{"formula": "vanadium mononitride (VN)", "sg": "I4_1md", "xc": "r2SCAN meta-GGA", "isochoric heat capacity (50 K) [J/(mol K)]": 0.6, "isochoric heat capacity (100 K) [J/(mol K)]": 5.2, "isochoric heat capacity (200 K) [J/(mol K)]": 21.6, "isochoric heat capacity (298 K) [J/(mol K)]": 32.6, "isochoric heat capacity (600 K) [J/(mol K)]": 44.4, "isochoric heat capacity (1000 K) [J/(mol K)]": 47.8, "measured": "VN (Fm-3m): heat capacity 38 J/(mol K) (298.16 K, low-temperature calorimetry)"}
{"formula": "Hg2SrO2Cl2", "sg": "P2_1/c", "xc": "r2SCAN meta-GGA", "isochoric heat capacity (50 K) [J/(mol K)]": 65.1, "isochoric heat capacity (100 K) [J/(mol K)]": 107.8, "isochoric heat capacity (200 K) [J/(mol K)]": 142.8, "isochoric heat capacity (298 K) [J/(mol K)]": 156.8, "isochoric heat capacity (600 K) [J/(mol K)]": 169.4, "isochoric heat capacity (1000 K) [J/(mol K)]": 172.9}
{"formula": "BaZnCl4", "sg": "Pnna", "xc": "r²SCAN+rVV10", "isochoric heat capacity (50 K) [J/(mol K)]": 61.2, "isochoric heat capacity (100 K) [J/(mol K)]": 103.8, "isochoric heat capacity (200 K) [J/(mol K)]": 133.8, "isochoric heat capacity (298 K) [J/(mol K)]": 141.6, "isochoric heat capacity (600 K) [J/(mol K)]": 147.6, "isochoric heat capacity (1000 K) [J/(mol K)]": 148.8}
{"formula": "Ca10(PO4)6Se", "sg": "P-3", "xc": "r2SCAN meta-GGA", "isochoric heat capacity (50 K) [J/(mol K)]": 119, "isochoric heat capacity (100 K) [J/(mol K)]": 328, "isochoric heat capacity (200 K) [J/(mol K)]": 578, "isochoric heat capacity (298 K) [J/(mol K)]": 713, "isochoric heat capacity (600 K) [J/(mol K)]": 906, "isochoric heat capacity (1000 K) [J/(mol K)]": 976}
{"formula": "Al5Ni2La", "sg": "Immm", "xc": "r2SCAN meta-GGA", "isochoric heat capacity (50 K) [J/(mol K)]": 32.8, "isochoric heat capacity (100 K) [J/(mol K)]": 95.2, "isochoric heat capacity (200 K) [J/(mol K)]": 157.6, "isochoric heat capacity (298 K) [J/(mol K)]": 178.4, "isochoric heat capacity (600 K) [J/(mol K)]": 193.6, "isochoric heat capacity (1000 K) [J/(mol K)]": 197.6}
{"formula": "Cr3AgO8", "sg": "C2/m", "xc": "r²SCAN+U", "isochoric heat capacity (50 K) [J/(mol K)]": 41, "isochoric heat capacity (100 K) [J/(mol K)]": 98, "isochoric heat capacity (200 K) [J/(mol K)]": 175, "isochoric heat capacity (298 K) [J/(mol K)]": 217, "isochoric heat capacity (600 K) [J/(mol K)]": 270, "isochoric heat capacity (1000 K) [J/(mol K)]": 288}
{"formula": "InPb2I5", "sg": "I4/mcm", "xc": "r²SCAN+rVV10", "isochoric heat capacity (50 K) [J/(mol K)]": 155.2, "isochoric heat capacity (100 K) [J/(mol K)]": 186.4, "isochoric heat capacity (200 K) [J/(mol K)]": 196.0, "isochoric heat capacity (298 K) [J/(mol K)]": 197.6, "isochoric heat capacity (600 K) [J/(mol K)]": 199.2, "isochoric heat capacity (1000 K) [J/(mol K)]": 199.2}
{"formula": "zinc blende cobalt mononitride (CoN)", "xc": "r2SCAN meta-GGA", "isochoric heat capacity (50 K) [J/(mol K)]": 6.6, "isochoric heat capacity (100 K) [J/(mol K)]": 16.2, "isochoric heat capacity (200 K) [J/(mol K)]": 29.2, "isochoric heat capacity (298 K) [J/(mol K)]": 37.4, "isochoric heat capacity (600 K) [J/(mol K)]": 46.0, "isochoric heat capacity (1000 K) [J/(mol K)]": 48.4}
{"formula": "Na3Mn(CO3)(PO4)", "sg": "P21/m", "xc": "r²SCAN+U", "isochoric heat capacity (50 K) [J/(mol K)]": 44, "isochoric heat capacity (100 K) [J/(mol K)]": 117, "isochoric heat capacity (200 K) [J/(mol K)]": 190, "isochoric heat capacity (298 K) [J/(mol K)]": 228, "isochoric heat capacity (600 K) [J/(mol K)]": 283, "isochoric heat capacity (1000 K) [J/(mol K)]": 307}
{"formula": "Sr2GdRuO6", "sg": "P21/c", "xc": "r2SCAN meta-GGA", "isochoric heat capacity (50 K) [J/(mol K)]": 42, "isochoric heat capacity (100 K) [J/(mol K)]": 101, "isochoric heat capacity (200 K) [J/(mol K)]": 172, "isochoric heat capacity (298 K) [J/(mol K)]": 205, "isochoric heat capacity (600 K) [J/(mol K)]": 236, "isochoric heat capacity (1000 K) [J/(mol K)]": 244}
{"formula": "Zr3O3N2", "sg": "Cmcm", "xc": "r2SCAN meta-GGA", "isochoric heat capacity (50 K) [J/(mol K)]": 16.8, "isochoric heat capacity (100 K) [J/(mol K)]": 56.0, "isochoric heat capacity (200 K) [J/(mol K)]": 116.8, "isochoric heat capacity (298 K) [J/(mol K)]": 149.6, "isochoric heat capacity (600 K) [J/(mol K)]": 184.0, "isochoric heat capacity (1000 K) [J/(mol K)]": 193.6}
{"formula": "SnAg3Cl8", "sg": "C222", "xc": "r²SCAN+rVV10", "isochoric heat capacity (50 K) [J/(mol K)]": 121, "isochoric heat capacity (100 K) [J/(mol K)]": 209, "isochoric heat capacity (200 K) [J/(mol K)]": 269, "isochoric heat capacity (298 K) [J/(mol K)]": 284, "isochoric heat capacity (600 K) [J/(mol K)]": 295, "isochoric heat capacity (1000 K) [J/(mol K)]": 298}